Simulation summary

[LDA] Ti3Ir2NiInAl2 (space group Amm2): density of states within about 0.2 eV of the Fermi level = 0.383 states/eV per atom
[LDA] SnNbTa(100) surface (space group I4mm), 7.0 Å slab: density of states within about 0.2 eV of the Fermi level = 1.006 states/eV per atom
[vdW-DF2] InSc2N (space group P6_3/mmc), fixed Y2InN cell: density of states within about 0.2 eV of the Fermi level = 0.731 states/eV per atom
[PBEsol] Re4TiSc (space group F-43m): density of states within about 0.2 eV of the Fermi level = 0.986 states/eV per atom, shear modulus (Hill average) = 66.34 GPa, Young's modulus (Hill average) = 183.2 GPa, elastic constant C11 = 311.0 GPa, elastic constant C12 = 228.6 GPa, elastic constant C44 = 91.31 GPa
[r2SCAN+SOC] PtMn3 (space group Pm-3m): density of states within about 0.2 eV of the Fermi level = 1.107 states/eV per atom, largest spin moment on one atom = 3.074 μB, largest orbital moment on one atom, in size = 0.058 μB [lab value: ordered moment = 3 μB (for Mn, give or take 0.3, at 77 K, by neutron diffraction, on a powder)]
[WC] fcc lead: density of states within about 0.2 eV of the Fermi level = 0.492 states/eV per atom, mean Fermi velocity = 14.31 10⁵ m/s
[r2SCAN] Ni3Ti3Ge2Si(10-10) surface (space group P-62m), 10.7 Å slab: density of states within about 0.2 eV of the Fermi level = 0.794 states/eV per atom
[r2SCAN] AgNiHf (space group I4mm): density of states within about 0.2 eV of the Fermi level = 0.337 states/eV per atom, mean Fermi velocity = 5.331 10⁵ m/s, Drude plasma energy (mean over directions) = 4.211 eV, Drude plasma energy (in the basal plane) = 4.593 eV, Drude plasma energy (along c) = 3.319 eV, resistivity times mean free path, ρλ (mean over directions) = 16.10 10⁻¹⁶ Ω m²
[LDA] V3Ti2 (space group Fmmm): density of states within about 0.2 eV of the Fermi level = 1.721 states/eV per atom
[HSE06] RhReZr2 (space group P4/mmm), fixed Zr2FeRh cell: density of states within about 0.2 eV of the Fermi level = 0.233 states/eV per atom
[r2SCAN+SOC] ZnPd2Ag (space group Fm-3m), input structure in space group I4/mmm: density of states within about 0.2 eV of the Fermi level = 0.192 states/eV per atom, mean Fermi velocity = 9.427 10⁵ m/s, energy relative to the Fm-3m structure = 0.11 meV/atom
[PBEsol+SOC] diniobium nitride (space group R-3m), P = 8 GPa: density of states within about 0.2 eV of the Fermi level = 0.732 states/eV per atom, mean Fermi velocity = 4.017 10⁵ m/s
[r2SCAN] SnGa3Zn4Sr2 (space group P-4m2), P = 4 GPa: density of states within about 0.2 eV of the Fermi level = 0.312 states/eV per atom
[PBEsol] MoNi (space group Pmma): density of states within about 0.2 eV of the Fermi level = 0.873 states/eV per atom, mean Fermi velocity = 3.451 10⁵ m/s, Drude plasma energy (mean over directions) = 5.439 eV, resistivity times mean free path, ρλ (mean over directions) = 7.623 10⁻¹⁶ Ω m²
[r2SCAN+rVV10] Al6W2Mo (space group C222): density of states within about 0.2 eV of the Fermi level = 0.663 states/eV per atom
[PBEsol] MnCr2Ta (space group F-43m), +2.4% biaxial strain parallel to (111), zero out-of-plane strain: density of states within about 0.2 eV of the Fermi level = 0.712 states/eV per atom, mean Fermi velocity = 2.344 10⁵ m/s, energy relative to the unstrained cell = 24.39 meV/atom, mean in-plane stress, positive in tension = 12.21 GPa
[MN12-SX] dihafnium silicide (space group I4/mcm), uniaxially strained by +3% along [100]: density of states within about 0.2 eV of the Fermi level = 0.263 states/eV per atom
[SCAN] AlNiIrNb (space group P4_2/mmc): density of states within about 0.2 eV of the Fermi level = 0.630 states/eV per atom
[MS2] GaRhCr (space group P3m1): density of states within about 0.2 eV of the Fermi level = 0.652 states/eV per atom, spin polarisation near the Fermi level = 67.29 %, largest spin moment on one atom = 3.034 μB
[r2SCAN+D3(BJ)] NbHf2S5Te (space group Cm), uniaxially strained by -0.5% along [100]: density of states within about 0.2 eV of the Fermi level = 0.365 states/eV per atom, energy relative to the unstrained cell = 0.262 meV/atom, uniaxial stress, positive in tension = -0.651 GPa
[HSE06] CuMg2 (space group P6_3/mmc), fixed Mg2Pd cell: density of states within about 0.2 eV of the Fermi level = 0.240 states/eV per atom
[PBEsol] Ti2Si (space group I4/mcm): density of states within about 0.2 eV of the Fermi level = 0.510 states/eV per atom
[OFR2] Ga2Ir2Sc (space group I4/mmm), fixed LaIr2Ga2 cell: density of states within about 0.2 eV of the Fermi level = 0.503 states/eV per atom
[HSEsol] Nb4Ta3 (space group I4/mmm): density of states within about 0.2 eV of the Fermi level = 1.101 states/eV per atom
[r2SCAN] NiAs-type zirconium monotelluride: density of states within about 0.2 eV of the Fermi level = 0.384 states/eV per atom
[r2SCAN] Nb2Ti2CN3(010) surface (space group C2/m), 7.6 Å slab: density of states within about 0.2 eV of the Fermi level = 0.408 states/eV per atom
[rMS-RPBEl] Rh4V (space group I4/m): density of states within about 0.2 eV of the Fermi level = 1.053 states/eV per atom
[r2SCAN] Ga2ZnTi (space group P4/mmm): density of states within about 0.2 eV of the Fermi level = 0.260 states/eV per atom, mean Fermi velocity = 7.215 10⁵ m/s, shear modulus (Hill average) = 75.81 GPa, Young's modulus (Hill average) = 187.0 GPa, elastic constant C11 = 219.5 GPa, elastic constant C12 = 62.65 GPa
[HSE06] InPdCa2N (space group P4/mmm): density of states within about 0.2 eV of the Fermi level = 0.379 states/eV per atom, shear modulus (Hill average) = 40.33 GPa, Young's modulus (Hill average) = 101.6 GPa, elastic constant C11 = 138.9 GPa, elastic constant C12 = 18.01 GPa, elastic constant C13 = 48.35 GPa
[r2SCAN] CoFe3Nb2 (space group R-3m): density of states within about 0.2 eV of the Fermi level = 0.902 states/eV per atom, spin polarisation near the Fermi level = 19.86 %, largest spin moment on one atom = 2.575 μB
[r2SCAN] Al4Pt2Ti (space group R-3m), (11-20)-plane biaxial strain: -1.5%: density of states within about 0.2 eV of the Fermi level = 0.439 states/eV per atom, spin polarisation near the Fermi level = 59.13 %, largest spin moment on one atom = 0.727 μB, energy relative to the unstrained cell = 4.563 meV/atom, mean in-plane stress, positive in tension = -3.457 GPa
[HSE06] Ta4WV (space group P4/mmm): density of states within about 0.2 eV of the Fermi level = 0.944 states/eV per atom